| Element | Atomic electron affinity (eV) |
|---|---|
| hydrogen | 0.75 |
| helium | unbound |
| lithium | 0.62 |
| beryllium | unbound |
| boron | 0.28 |
| carbon | 1.26 |